First-principles data

compound; symmetry; system; method; remark; result; measured
I4mm Pb2ZrTiO6(110) [perovskite (100)] on P4/nmm LaOF(001); -; -; r2SCAN+rVV10 with HSE06 band edges; -; valence offset (film less substrate) 0.12 eV; -
Tl2Sc2TeS6; C2/m, no. 12; -; r2SCAN+rVV10; -; "electrons per atom (filled shells, Tl 6s) 1.9; band centre from the valence band top (filled shells, Tl 6s) -4.37 eV; electrons per atom (filled shells, Tl 6p) 0.9; electrons per atom (filled shells, Sc 3d) 1.6; electrons per atom (filled shells, Te 5s) 1.9; band centre from the valence band top (filled shells, Te 5s) -11.19 eV"; -
Y2FeO4; I4/mmm; at 2 GPa; DFT (r2SCAN); doubtful: the k-mesh, or the interpolation on it, may be too coarse; magnetic moment 0.48 μB per atom; -
Li4CuAgGe2; R-3m, no. 166; -; r2SCAN+rVV10; -; magnetic moment 0.00 μB per atom; -
Sc6Pd5Ga; Cmmm, no. 65; -; DFT (r2SCAN); -; "width of hyperbolic range 0.00 eV; mean interband ε2 from 800 to 2500 nm 22"; -
AuAl3P4; P3m1; -; DFT-PBEsol; without LO-TO splitting; highest zone-center phonon 439 cm⁻¹; -
CaIr2Ga2; I4/mmm, no. 139; -; DFT (r2SCAN); -; "interband ε2 (3 eV) 13; interband ε2 (5 eV) 5.0"; -
CaZnOS (calcium zinc oxysulfide); P63mc, no. 186; Al(Zn); r2SCAN with HSE06 band edges; further charges may be stable; "transition level above valence band (+1/-1) 3.89 eV; transition level below conduction band (+1/-1) 0.15 eV"; -
BaSc2Y; P4/mmm, no. 123; -; HSE03; -; lowest optical phonon at the zone centre (negative if imaginary) 65.26 cm⁻¹; -
TiRh2Al8; Immm, no. 71; -; DFT (r2SCAN); -; "elastic constant (C11) 219 GPa; elastic constant (C12) 114 GPa; elastic constant (C13) 101 GPa; elastic constant (C22) 162 GPa; elastic constant (C23) 81.9 GPa; elastic constant (C33) 217 GPa"; -
CdIn4As4Se; R3m, no. 160; v(Se); r2SCAN+rVV10 with HSE06 band edges; -; "transition level above valence band (+2/0) 0.07 eV; transition level below conduction band (+2/0) 0.37 eV"; -
Ga4AlBAs6; P3m1, no. 156; -; DFT (r2SCAN); -; formation energy -0.32 eV per atom; -
KPuN2; R-3m, no. 166; -; DFT (r2SCAN); -; spin polarisation of current 100 %; -
Ti5Zn3; P4/mmm, no. 123; -; DFT (r2SCAN); -; "width of hyperbolic range 0.00 eV; mean interband ε2 from 800 to 2500 nm 29"; -
perovskite strontium molybdate(IV); Pm-3m, no. 221; -; DFT (r2SCAN); -; formation energy -2.64 eV per atom; formation enthalpy = -306 kcal/mol, or -2.65 eV/atom (298 K)
SrIn2Te2Se2; Cccm, no. 66; -; r2SCAN+rVV10; -; "gap slope with pressure -45.3 meV/GPa; calculated gap slope with log volume 1.24 eV; hydrostatic bulk modulus 27.3 GPa"; -
chalcopyrite CuInSe2; I-42d; -; DFT-PBEsol; without LO-TO splitting; highest zone-center phonon 210 cm⁻¹; highest zone-centre phonon = 212 cm⁻¹ (unpolarised far-infrared reflectivity)
Ag2HgGeTe2Se2; C2; -; hybrid DFT (HSE06); -; formation energy -0.24 eV per atom; -
monoclinic hafnia; -; Mg(Hf)-Al(Hf) associate; hybrid DFT (HSE06); the host may rearrange around Al_Hf–Mg_Hf(0); net spin moment (charge 0) 1 μB; -
Th2S5; Pbcn, no. 60; Br(S), growth environment most conducive to this defect, lattice site 4c (0, 0.75, 0.25); r2SCAN with HSE06 band edges; -; "formation energy with Fermi level at valence band top (charge +1) -0.12 eV; formation energy with Fermi level at valence band top (charge -1) 4.25 eV"; -
PtPS4; P-1, no. 2; -; r2SCAN+rVV10; metallic, and in good metals electrons carry most of the heat; "bulk over shear modulus 2.06; longitudinal sound speed 2.53 km/s; transverse sound speed 1.38 km/s; mean sound speed 1.53 km/s; Debye temperature 158 K; minimum lattice thermal conductivity 0.35 W/(m K)"; -
Rb6H2ICl3; C2/m, no. 12; -; hybrid DFT (HSE06); -; "calculated least direct gap 4.49 eV; calculated band gap with spin-orbit coupling 4.41 eV; calculated least direct gap with spin-orbit coupling 4.48 eV"; -
Ba3YAs3; P21/c, no. 14; -; hybrid DFT (HSE06); -; calculated band gap 1.97 eV; -
PbCdF4; P4/mmm, no. 123; at p = 10 GPa; hybrid DFT (HSE06); -; volume 13.9 Å³ per atom; -